Computed values

According to PBE, Ca2PdAu (Fm-3m) has a magnetic moment of 0.00 μB/atom.
According to r2SCAN, Pt3PdS4 (Cmmm) has a pressure coefficient dν/dP of the highest optical mode at Γ of 4.69 cm⁻¹ per GPa, a mode Grüneisen parameter of the highest-frequency zone-center phonon of 1.29, a pressure-induced shift rate of the highest-frequency Raman peak of 4.69 cm⁻¹ per GPa, a minimum Grüneisen parameter of zone-center modes above 50 cm⁻¹ of -0.21, a hydrostatic bulk modulus of 127 GPa and a maximum phonon frequency ω_max at the Gamma point (no NAC) of 462 1/cm.
At the HSE06 level, C10S4Cl4 (P-1) shows a calculated bandgap of 2.32 eV.
At the r2SCAN level, AlCu2 (I4/mmm) shows an average volume per atom of 12.3 Å³/atom.
According to PBEsol, TiSi3C4 (P3m1) (remark: without LO-TO splitting) has a highest optical phonon frequency at Γ of 853 1/cm.
At the r²SCAN+rVV10 level, CeRbSe2 (R-3m) shows a compression modulus of 37 GPa.
According to LDA, hcp Re (P63/mmc) has a wavenumber of the lowest-lying optical phonon at the Brillouin zone centre (negative if imaginary) of 99.02 1/cm.
At the r2SCAN level, Tl3B3S10 (P-1) shows a calculated bandgap of 2.15 eV.
According to PBEsol, CdZn2S2Se (Imm2) has a hole effective mass (harmonic mean over directions) of 0.285 mₑ.
According to r²SCAN+rVV10, BiCs2Fr (Fm-3m) has a heat of formation of -0.52 eV atom⁻¹.
Experiment gives MnO2 (pyrolusite, P42/mnm) a formation enthalpy of -520.9 kJ/mol, or -1.8 eV/atom (298 K). At the r²SCAN+U level, MnO2 (C2/m) shows a heat of formation of -1.79 eV atom⁻¹.
At the r²SCAN+U level, CoLiP3O9 (P212121) (remark: the magnetic order is undecided) shows a maximum local magnetic moment of 2.63 μB and a μ_0M of 0.22 T.
According to Boltzmann equation in PET-MAD, on a structure that the potential relaxed and DFT didn't, RbCs2SbO3 (P21) (temperature: 300) has a coherence (tunnelling) conductivity normalised to total κ_L at 300 K (BTE, MLIP force constants) of 38 %, a relative weight of the four-phonon channel in the scattering of phonons that carry heat, from MLIP-based Boltzmann transport at 300 K of 17 % and a phonon mean free path at which the normalized cumulative κ_L reaches 0.5 (BTE with an MLFF, T = 300 K) of 13.6 nm.
According to r2SCAN, V2Eu3O7 (I4/mmm) has a heat of formation of -3.11 eV atom⁻¹.
At the r²SCAN+D4 level, LaSBr (P21/c) shows a lowest optical phonon frequency ω_opt(Γ) of 44 1/cm and a wavenumber of the highest vibrational mode at the Brillouin zone center with TO–LO splitting of 327 1/cm.
In the lab, MnRbF4 (P21/c) shows a volume of 15.33 Å³/atom (293 K, diffraction). At the r²SCAN+U level, MnRbF4 (P21/c) shows an average volume per atom of 15.3 Å³/atom.
According to r2SCAN, Zn2Pt3OsTi2 (R3m) has a density of 14.20 g cm⁻³, a cohesive energy of 5.36 eV atom⁻¹ and a D(E_F) of 0.62 per eV per atom.
According to r2SCAN, ThLaN2 (P63/mmc) has an average volume per atom of 18.0 Å³/atom.
According to PBE+D3(BJ), GeSiC2 (P-6m2) (sheared by +2.25% between the [11-20] and [0001] axes) has an average distance from each atom to its closest neighbor of 1.827 angstrom, a minimum first-shell distance around Si of 1.827 angstrom and a distance from silicon to the furthest atom in its first coordination sphere of 1.827 angstrom.
At the PBEsol level, NbS (P-6m2) shows an ω_log of 19.3 meV, a clean-limit London penetration depth of 49 nm, a superconducting coherence length in the clean limit of 19 nm, a relative width of the superconducting gap distribution on the Fermi surface of 50 % and a λ × mean-squared phonon energy of 715 meV².
At the PBEsol with the coupling to phonons level, SrAl2Si2 (P-3m1) shows an electronic heat capacity coefficient γ_el of 2.28 mJ/(mol K²).
In experiments on Rb3PdH5 (P4/mbm), the volume is 20.24 Å³/atom (diffraction). According to r2SCAN, Rb3PdH5 (P4/mbm) has an average volume per atom of 20.0 Å³/atom.
At the r2SCAN level, CuGe2N3 (Imm2) shows a heat of formation of -0.02 eV atom⁻¹.
At the revPBE+D3(BJ) level, wurtzite BAs shows an effective mass of electrons of 0.31 mₑ.